Compound & Space group & Case & Theory & Remark & Result & expt. \\
\hline
C11H8O4 & P-1 & - & r2SCAN+rVV10 & - & atomic volume 9 A^3/atom & volume = 10.00 Å³/atom (173 K, diffraction) \\
CdY2Ag & P4/mmm & - & PBEsol & - & lowest optical-branch frequency at the BZ center (negative for an imaginary mode) 79.60 1/cm & - \\
CrSe & P4/nmm & - & r2SCAN+rVV10 & - & atomic volume 21 A^3/atom & CrSe (P63/mmc): volume = 17.69 Å³/atom (diffraction) \\
Ca2Ti2SnO8 & C2/m & - & r²SCAN & - & atomic volume 13 A^3/atom & - \\
Rh3Al5 & Cmmm & - & r²SCAN & - & ρλ product along the least favorable axis 18.4 ×10⁻¹⁶ Ω m² & - \\
brannerite-type MgV2O6 & C2/m & Al on Mg's site, in the growth that favours it most & r2SCAN with HSE06 band edges & further charges may be stable & defect formation energy ΔHD,q (q = +1, EF = EV) -2.01 eV & - \\
Cu2GaAlSe2S2 & C2 & Si on Ga's site, in the growth that favours it most & r2SCAN with HSE06 band edges & further charges may be stable & formation energy (EF = Eg/2) 0.63 eV & - \\
CsYFeCl6 & C2 & - & r2SCAN+U+rVV10 & - & m*_DOS (electrons) 10 m_0; effective density of states at the conduction band edge at 300 K 8.1e+20 cm^-3; gap to the next-higher conduction band in the same spin channel 0.18 eV; energy of the opposite-spin conduction band minimum above the CBM 1.00 eV; hole eff. mass 37 m_0; valence-band density-of-states effective mass 13 m_0 & - \\
Ba4HfO6 & R-3c & O 1s XPS peak, reference: IrO2, in space group 136 & r²SCAN & - & VBM-referenced binding energy (BE) 527.45 eV; XPS chemical shift -2.55 eV; core-level shift in the initial-state approximation -3.90 eV; relaxation contribution to the binding energy shift 1.34 eV & - \\
YInV2O8 & I-4m2 & - & r²SCAN & signs depend on the cell's orientation & second-order NLO tensor element d31 -0.14 pm/V & - \\
YSBr & Pmmn & - & r2SCAN+rVV10 & - & atomic volume 29 A^3/atom & - \\
Cs2PoBrCl5 & I4mm & - & PBEsol & - & compression modulus 10 GPa & - \\
LaCuAl6 & P4/mmm & - & PBEsol & - & compression modulus 82 GPa & - \\
Mg3SnSe4 & P4/mmm & lattice fixed to that of Mg3SnS4 & r²SCAN & - & lowest optical-branch frequency at the BZ center (negative for an imaginary mode) 50.85 1/cm & - \\
La4RuSn2 & C2/m & - & r²SCAN & - & CIELAB lightness 76; CIELAB red-green coordinate a* 1; b* coordinate in CIELAB colour space -3; chroma C* 3 & - \\
MgSnSb2 & I-42d & Sn on Sb's site, in the growth that favours it most & r2SCAN+rVV10 with HSE06 band edges & - & defect formation energy ΔHD,q (q = +1, EF = EV) 1.29 eV; defect formation energy ΔHD,q (q = 0, EF = EV) 1.05 eV; defect formation energy ΔHD,q (q = -1, EF = EV) 1.44 eV & - \\